r2SCAN+U run on PdCrCl6 [C2] (remark: the magnetic order is undecided) finished: largest atom-resolved magnetic moment = 2.71 Bohr magnetons, magnetic polarization J = 0.12 T, energy by which FM order is favored over the best competing order = -18 meV per magnetic atom
r2SCAN+U run on MoMnSr2O6 [R-3, no. 148] finished: largest atom-resolved magnetic moment = 4.15 Bohr magnetons, magnetic polarization J = 0.00 T, energy by which FM order is favored over the best competing order = -15 meV per magnetic atom [expt.: MoMnSr2O6 (P21/c): ordered moment = 4.17 μB (for Mn, 1.8 K, neutron powder diffraction)]
GGA-PBEsol run on chalcopyrite NaPN2 finished: lowest optical-branch frequency at the BZ center (negative for an imaginary mode) = 150.3 cm⁻¹, mean κ_lat (T = 300 K) = 15.73 W m⁻¹ K⁻¹, lattice contribution to the thermal conductivity normal to the c axis at 300 K = 16.53 W m⁻¹ K⁻¹, c-axis lattice thermal conductivity at 300 K = 14.14 W m⁻¹ K⁻¹, orientation-averaged phonon thermal conductivity at 300 K for isotopically pure material = 15.74 W m⁻¹ K⁻¹
r²SCAN run on Sr3Ir4Sn4 [I-43m] finished: formation energy = -0.58 eV per atom
GGA-PBE run on cubic BAs [F-43m, no. 216] finished: hole eff. mass (directional harmonic avg.) = 0.235 m_0
GGA-PBEsol run on Al3SbAs2 [I-4m2, no. 119] (remark: doubtful) finished: mean high-frequency relative permittivity = 10.72, static refractive index n(0) averaged over directions = 3.274
r2SCAN+U run on BaCo2(AsO4)2 [R-3] finished: theoretical density = 5.19 g/cm³
GGA-PBEsol run on SnPtO2 [R-3m, no. 166] finished: formation energy = -0.70 eV per atom